DFT results

r2SCAN+rVV10 with HSE06 band edges predicts that Sb_{i} in ScSbTe3 [Pnma, No. 62] (in the growth that favours it most) has a formation energy with Fermi level at valence band top (charge +3) of 0.39 eV.

r2SCAN+rVV10 shifted to the HSE06 gap predicts that SmLa2K3Te6 [C2/m, No. 12] (remark: 4f levels left out) has a calculated onset above band gap of 0.63 eV, an onset of direct absorption at 10 per μm of 2.86 eV, a direct absorption at 589 nm of 0.00 per μm and an efficiency of an ideal solar cell 0.5 μm thick by direct absorption of 6.2 %.

DFT-r2SCAN predicts that K2NF7 [P-1, No. 2] has a field gradient Vzz (N) of -13.5 ×10²¹ V/m², a field gradient's asymmetry (N) of 0.01, a quadrupole coupling size (N) of 6.65 MHz and a highest NQR line (N) of 5.00 MHz.

AM05 predicts that LaLuSbBi [R3m, No. 160] (remark: doubtful: it includes the strain energy of another functional's geometry) has a formation energy of -0.98 eV/atom.

DFT-r2SCAN predicts that RbHf3NbN5 [R3m] has a magnetic moment of 0.00 μB/atom.

r2SCAN shifted to the HSE06 gap predicts that Sr2ZnWO6 [I4/m] has a refractive index at long wavelengths of 2.09, an electronic permittivity of 4.36, a refractive index at 589 nm of 2.14, a birefringence at long wavelengths of 0.005, a birefringence at 589 nm of 0.003 and a Abbe number of 27.

DFT-HSE06 predicts that Ni_{i} migration in zinc-blende boron nitride [F-43m, No. 216] (2+ charge state, unpaired electrons: 2) has a migration barrier (in all three dimensions) of 1.55 eV.

r2SCAN + SOC gives positive charge carriers (holes) in C12H24MgO2 [P-1, No. 2] (remark: The holes are so heavy that they may hop rather than move in bands, which the calculation assumes) a highest power factor over relaxation time (300 K) of 1.3 ×10¹⁰ W/(m K² s), a highest power factor over relaxation time (600 K) of 0.71 ×10¹⁰ W/(m K² s) and a highest power factor over relaxation time (900 K) of 0.70 ×10¹⁰ W/(m K² s).

DFT-r2SCAN gives Sn5Rh3La2 [Ibam, No. 72] an electrons per atom (filled shells, La 5d) of 2.2, a band centre from the Fermi level (filled shells, La 5d) of -2.33 eV, an electrons per atom (filled shells, La 4f) of 0.2, a band centre from the Fermi level (filled shells, La 4f) of -1.64 eV, an electrons per atom (filled shells, Rh 4d) of 8.5 and a band centre from the Fermi level (filled shells, Rh 4d) of -2.42 eV.

DFT-r2SCAN predicts that Zn2Ir2La [P4/mmm, No. 123] has a states at Fermi level with spin-orbit coupling of 0.53 per eV per atom and a cohesive energy with spin-orbit coupling of 4.48 eV/atom.

MACE-MPA-0 (machine-learned potential) predicts that Ni14PtFe [Amm2, No. 38] has a formation energy of -0.02 eV/atom.

DFT-r2SCAN predicts that Ca4Mg3Cu2 [C2/m] has an electrons per atom (filled shells, Cu 3d) of 9.9 and a band centre from the Fermi level (filled shells, Cu 3d) of -3.18 eV.

DFT-r2SCAN predicts that KB5C [P4/nmm, No. 129] has a bulk modulus of 156 GPa.

r2SCAN+rVV10 predicts that Cu3CsS2 [P-3m1, No. 164] has a nearest neighbours (Cu–S) of 2.16 Å and a nearest neighbours (Cs–S) of 3.50 Å.

DFT-HSE06 gives Cl_{O} in scheelite-type zirconium orthogermanate a transition level above valence band (+1/-1) of 4.92 eV and a transition level below conduction band (+1/-1) of 0.86 eV.

DFT (LDA) predicts that AuCs5O2Se [P4/mmm, No. 123] has a shear modulus (Hill average) of 9.03 GPa, a Young's modulus (Hill average) of 24.30 GPa, an elastic constant C11 of 45.17 GPa, an elastic constant C12 of 10.45 GPa and an elastic constant C13 of 17.05 GPa.

r2SCAN+D3(BJ) gives InB3Sb2As2 [Amm2] (remark: doubtful: it includes the strain energy of another functional's geometry) a formation energy of 0.37 eV/atom.

r2SCAN+rVV10 gives C5H10N7NaO2 [P-1] a calculated least direct gap of 5.37 eV.

HSE06 + SOC predicts that electrons in Ca2(Se2O5)(SeO3) [P-1] has a highest power factor over relaxation time (300 K) of 10 ×10¹⁰ W/(m K² s), a highest power factor over relaxation time (600 K) of 16 ×10¹⁰ W/(m K² s) and a highest power factor over relaxation time (900 K) of 15 ×10¹⁰ W/(m K² s).

r2SCAN+D3(BJ)-ATM+SOC gives the (001) surface of PdHg [P213] (5.2 Å film) a calculated band gap of 0.00 eV.

r2SCAN+rVV10 and r2SCAN predicts that Bi2MgCaBa [Cmc21, No. 36] (remark: signs depend on the cell's orientation) has a piezoelectric strain coefficient (d15) of 4.2 pC/N, a piezoelectric strain coefficient (d24) of 13.3 pC/N, a piezoelectric strain coefficient (d31) of -3.5 pC/N, a piezoelectric strain coefficient (d32) of 9.1 pC/N and a piezoelectric strain coefficient (d33) of -4.2 pC/N.

DFT-r2SCAN predicts that Au4CuMg2Sr [R-3m, No. 166] has an elastic constant (C11) of 110 GPa, an elastic constant (C12) of 58.5 GPa, an elastic constant (C13) of 52.3 GPa, an elastic constant (C33) of 78.6 GPa, an elastic constant (C44) of 21.8 GPa and an elastic constant (C14) of -14.3 GPa.

r2SCAN+rVV10 predicts that SnBa4TeBr2 [P2/m, No. 10] has an electrons per atom (filled shells, Ba 5p) of 6.0, a band centre from the Fermi level (filled shells, Ba 5p) of -14.43 eV, an electrons per atom (filled shells, Sn 5s) of 1.7, a band centre from the Fermi level (filled shells, Sn 5s) of -6.08 eV, an electrons per atom (filled shells, Sn 5p) of 4.5 and a band centre from the Fermi level (filled shells, Sn 5p) of -0.62 eV.

r2SCANh gives cubic perovskite lead(II) titanate a volume of 12.1 Å³/atom. When PbTiO3 (P4mm) is measured, the volume is 12.67 Å³/atom (158 K, diffraction).